DFT results

Formula & Symmetry & System & Method & Result & observed \\
\hline
BaF2 & Fm-3m, no. 225 & same cell size and shape as PbF2 & HSE06@PBE & calculated min. direct gap 9.638 eV & unstrained BaF2 (fluorite, Fm-3m): smallest direct gap = 11.0 eV (single crystal, Γ15-Γ1 interband transition, above exciton peak, reflection spectra) \\
cubic BN & - & - & GFN1-xTB (tight binding) & compression modulus 390 GPa & bulk modulus = 370 GPa (cubic) \\
T2-Al2MgC2 & P-3m1, no. 164 & under biaxial strain of -0.8% in the (11-20) plane & PBEsol on HSE06 bands+SOC & direction-averaged μ_e at room temperature 247.8 cm2/V·s; average in-plane electron mobility at room temperature (strain plane) 212.9 cm2/V·s; μ_e at room temperature (⊥ strained plane) 317.5 cm2/V·s; Tr(μ_h)/3 at room temperature 60.18 cm2/V·s; in-plane averaged hole mobility μ_h (strained plane, T = 300 K) 79.62 cm2/V·s; hole mobility perpendicular to the strained plane at room temperature 21.29 cm2/V·s & - \\
TlRh2P2 & I4/mmm, no. 139 & - & DFT (r2SCAN) & net magnetic moment μ 0.00 μB per atom & - \\
C2N4SeS & Pc, no. 7 & - & r²SCAN+D4 & crystallographic density D_x 2.40 g/cm^3; energy relative to competing phases 457 meV/atom & - \\
BiPt3Y3Sb2 & I-4m2, no. 119 & - & DFT (PBE) & crystallographic density D_x 9.77 g/cm^3; energy relative to competing phases 1 meV/atom; E_coh 5.28 eV atom⁻¹; DOS at E_F 0.005 per eV per atom & - \\
Rb3Cl2F5 & P-3m1, no. 164 & - & DFT (r2SCAN) & crystallographic density D_x 2.82 g/cm^3; E_coh 2.93 eV atom⁻¹ & - \\
CrAu2KF6 & P-31m, no. 162 & - & r²SCAN+U & net magnetic moment μ 0.00 μB per atom & - \\
spinel Rh2ZnO4 & - & temperature: 300 & Boltzmann equation in r²SCAN & average lattice thermal conductivity at room temperature (r2SCAN) 52.6 W/mK; κ_lat along the lowest-conductivity axis (T = 300 K, BTE, r²SCAN) 52.60 W/mK; κ_L,max/κ_L,min at room temperature (r2SCAN, BTE) 1.00; mean phonon Γ/ω at room temperature (r2SCAN BTE) 0.3 %; off-diagonal fraction κ_OD/κ_L at room temperature (BTE, r2SCAN) 1 % & - \\
B4Sb3P & P-43m, no. 215 & - & DFT (PBEsol) & κ_l,avg (300 K) 175.4 W/mK; direction-averaged lattice contribution to the thermal conductivity at room temperature with every element isotopically pure 226.7 W/mK & - \\
Fe2CdS4 & I-4, no. 82 & - & DFT (r2SCAN) & crystallographic density D_x 3.70 g/cm^3; E_coh 3.76 eV atom⁻¹ & - \\
MoWSe4 & P-3m1, no. 164 & - & DFT (PBE) & calculated band-gap energy 0.77 eV & Mo0.5W0.5Se2 (monolayer, P63/mmc): optical gap = 1.63 eV (monolayer, 12 K, photoluminescence) \\